Computed values

When Ga$_{2}$Ir$_{4}$La$_{3}$ (space group C2/m) is calculated with r²SCAN, the elastic constant (C44) is 26.8 GPa, the elastic constant (C55) is 32.8 GPa, the elastic constant (C66) is 21.6 GPa, the elastic constant (C15) is 0.0 GPa, the elastic constant (C25) is -1.2 GPa and the elastic constant (C35) is 16.6 GPa.
We ran r²SCAN on GaPtMg$_{2}$ (space group P6$_{3}$/mmc) and found that its elastic constant (C11) is 196 GPa, its elastic constant (C12) is 92.6 GPa, its elastic constant (C13) is 48.5 GPa, its elastic constant (C33) is 134 GPa and its elastic constant (C44) is 52.5 GPa.
We ran r²SCAN on CoHfSc (space group C2/m) and found that its elastic constant (C44) is 49.4 GPa, its elastic constant (C55) is 56.0 GPa, its elastic constant (C66) is 46.3 GPa, its elastic constant (C15) is 5.2 GPa, its elastic constant (C25) is -4.6 GPa and its elastic constant (C35) is 10.5 GPa.
When Sc$_{6}$O$_{5}$N (space group C2/m) is calculated with r²SCAN, the elastic constant (C11) is 355 GPa, the elastic constant (C12) is 105 GPa, the elastic constant (C13) is 118 GPa, the elastic constant (C22) is 351 GPa, the elastic constant (C23) is 118 GPa and the elastic constant (C33) is 335 GPa.
When La2InAlO6 (space group P21/c) is calculated with r²SCAN, the elastic constant (C11) is 303 GPa, the elastic constant (C12) is 126 GPa, the elastic constant (C13) is 133 GPa, the elastic constant (C22) is 249 GPa, the elastic constant (C23) is 112 GPa and the elastic constant (C33) is 273 GPa.
When GaNbGe (space group Cmcm) is calculated with r²SCAN, the elastic constant (C11) is 271 GPa, the elastic constant (C12) is 73.8 GPa, the elastic constant (C13) is 131 GPa, the elastic constant (C22) is 217 GPa, the elastic constant (C23) is 77.2 GPa and the elastic constant (C33) is 279 GPa.
We ran r²SCAN on ZnRh$_{3}$Y$_{4}$ (space group P4/mmm) and found that its elastic constant (C11) is 148 GPa, its elastic constant (C12) is 74.3 GPa, its elastic constant (C13) is 78.2 GPa, its elastic constant (C33) is 144 GPa, its elastic constant (C44) is 36.5 GPa and its elastic constant (C66) is 24.3 GPa.
We ran r²SCAN on Nb15Mo (space group Cmmm) and found that its elastic constant (C11) is 259 GPa, its elastic constant (C12) is 139 GPa, its elastic constant (C13) is 139 GPa, its elastic constant (C22) is 207 GPa, its elastic constant (C23) is 188 GPa and its elastic constant (C33) is 212 GPa.
When Y5BiTe5 (space group C2/m) is calculated with r²SCAN+rVV10, the elastic constant (C46) is -0.4 GPa.
We ran r²SCAN+rVV10 on Ga$_{2}$TeS$_{2}$ (space group Cc) and found that its elastic constant (C11) is 65.6 GPa, its elastic constant (C12) is 16.7 GPa, its elastic constant (C13) is 15.1 GPa, its elastic constant (C22) is 40.1 GPa, its elastic constant (C23) is 26.0 GPa and its elastic constant (C33) is 92.1 GPa.
We ran r²SCAN on Mo$_{8}$Ti (space group C2/m) and found that its elastic constant (C11) is 382 GPa, its elastic constant (C12) is 182 GPa, its elastic constant (C13) is 197 GPa, its elastic constant (C22) is 394 GPa, its elastic constant (C23) is 185 GPa and its elastic constant (C33) is 378 GPa.
We ran r²SCAN on CuSeO4 (space group C2/c) and found that its elastic constant (C44) is 13.0 GPa, its elastic constant (C55) is 41.7 GPa, its elastic constant (C66) is 28.0 GPa, its elastic constant (C15) is -10.3 GPa, its elastic constant (C25) is 11.1 GPa and its elastic constant (C35) is -16.6 GPa.
When Sn$_{3}$Zn$_{3}$La$_{2}$ (space group Pmmm) is calculated with r²SCAN, the elastic constant (C44) is 25.2 GPa, the elastic constant (C55) is 35.1 GPa and the elastic constant (C66) is 36.4 GPa.
We ran r²SCAN on β-Pt$_{3}$Nb and found that its elastic constant (C46) is -10.8 GPa.
When ZrCaAs (space group P4/nmm) is calculated with r²SCAN, the elastic constant (C11) is 127 GPa, the elastic constant (C12) is 70.3 GPa, the elastic constant (C13) is 32.9 GPa, the elastic constant (C33) is 131 GPa, the elastic constant (C44) is 47.0 GPa and the elastic constant (C66) is 60.2 GPa.
When Co$_{4}$Sr$_{3}$BaO$_{12}$ (space group P1) is calculated with r²SCAN+U, the elastic constant (C45) is 0.0 GPa, the elastic constant (C46) is -1.6 GPa and the elastic constant (C56) is 0.5 GPa.
When face-centered cubic Co is calculated with r²SCAN, the elastic constant (C11) is 287 GPa, the elastic constant (C12) is 176 GPa and the elastic constant (C44) is 167 GPa. In the lab, Co (Fm-3m) shows a C11 of 225 GPa (298 K), a C12 of 160 GPa (298 K) and a C44 of 92 GPa (298 K).
We ran r²SCAN on LaNiAsN (space group P4/nmm) and found that its elastic constant (C11) is 215 GPa, its elastic constant (C12) is 80.2 GPa, its elastic constant (C13) is 97.8 GPa, its elastic constant (C33) is 275 GPa, its elastic constant (C44) is 81.7 GPa and its elastic constant (C66) is 52.3 GPa.
When Al$_{9}$Rh$_{2}$ (space group P2$_{1}$/c) is calculated with r²SCAN, the elastic constant (C11) is 222 GPa, the elastic constant (C12) is 75.6 GPa, the elastic constant (C13) is 50.8 GPa, the elastic constant (C22) is 227 GPa, the elastic constant (C23) is 63.2 GPa and the elastic constant (C33) is 217 GPa.
We ran r²SCAN+U on BaCrP$_{2}$O$_{8}$ (space group P$\bar{3}$) and found that its elastic constant (C15) is 3.9 GPa.
We ran r²SCAN on AlSc$_{3}$O$_{6}$ (space group R$\bar{3}$) and found that its elastic constant (C11) is 345 GPa, its elastic constant (C12) is 115 GPa, its elastic constant (C13) is 140 GPa, its elastic constant (C33) is 272 GPa, its elastic constant (C44) is 92.9 GPa and its elastic constant (C14) is -9.4 GPa.
When In$_{3}$Mg$_{2}$La$_{2}$ (space group Cmcm) is calculated with r²SCAN, the elastic constant (C11) is 98.1 GPa, the elastic constant (C12) is 24.4 GPa, the elastic constant (C13) is 37.2 GPa, the elastic constant (C22) is 111 GPa, the elastic constant (C23) is 24.7 GPa and the elastic constant (C33) is 84.9 GPa.
When VNbS$_{5}$ (space group P2$_{1}$/m) is calculated with r²SCAN+rVV10, the elastic constant (C11) is 58.2 GPa, the elastic constant (C12) is 22.3 GPa, the elastic constant (C13) is 15.0 GPa, the elastic constant (C22) is 161 GPa, the elastic constant (C23) is 13.5 GPa and the elastic constant (C33) is 90.7 GPa.
When monoclinic Cr$_{3}$Se$_{4}$ (space group C2/m) is calculated with r²SCAN, the elastic constant (C46) is 0.0 GPa.
When Tm$_{4}$Ba$_{3}$O$_{9}$ (space group R32) is calculated with r²SCAN, the elastic constant (C11) is 209 GPa, the elastic constant (C12) is 87.3 GPa, the elastic constant (C13) is 60.4 GPa, the elastic constant (C33) is 235 GPa, the elastic constant (C44) is 46.2 GPa and the elastic constant (C14) is -6.5 GPa.
When FeV$_{2}$P$_{3}$O$_{12}$ (space group P$\bar{1}$) is calculated with r²SCAN+U, the elastic constant (C24) is -10.2 GPa, the elastic constant (C25) is -1.7 GPa, the elastic constant (C26) is -23.4 GPa, the elastic constant (C34) is -8.9 GPa, the elastic constant (C35) is -16.1 GPa and the elastic constant (C36) is -4.8 GPa.
When V$_{7}$P$_{4}$ (space group C2/m) is calculated with r²SCAN, the elastic constant (C11) is 385 GPa, the elastic constant (C12) is 145 GPa, the elastic constant (C13) is 140 GPa, the elastic constant (C22) is 323 GPa, the elastic constant (C23) is 131 GPa and the elastic constant (C33) is 371 GPa.
We ran r²SCAN on Al$_{4}$PdYGe$_{2}$ (space group R$\bar{3}$m) and found that its elastic constant (C11) is 175 GPa, its elastic constant (C12) is 61.5 GPa, its elastic constant (C13) is 46.7 GPa, its elastic constant (C33) is 167 GPa, its elastic constant (C44) is 53.2 GPa and its elastic constant (C14) is 11.7 GPa.
When Sn$_{2}$AgRh$_{2}$ (space group P4/mbm) is calculated with r²SCAN, the elastic constant (C11) is 201 GPa, the elastic constant (C12) is 132 GPa, the elastic constant (C13) is 114 GPa, the elastic constant (C33) is 220 GPa, the elastic constant (C44) is 58.3 GPa and the elastic constant (C66) is 56.6 GPa.
We ran r²SCAN on MoWSc$_{2}$C$_{3}$ (space group Cm) and found that its elastic constant (C46) is -10.1 GPa.
When Ti3Cu4In2 (space group P-3m1) is calculated with r²SCAN, the elastic constant (C11) is 223 GPa, the elastic constant (C12) is 87.8 GPa, the elastic constant (C13) is 64.6 GPa, the elastic constant (C33) is 241 GPa, the elastic constant (C44) is 49.7 GPa and the elastic constant (C14) is -28.0 GPa.
When Au$_{2}$La$_{3}$Si$_{4}$ (space group C2/m) is calculated with r²SCAN, the elastic constant (C46) is -6.0 GPa.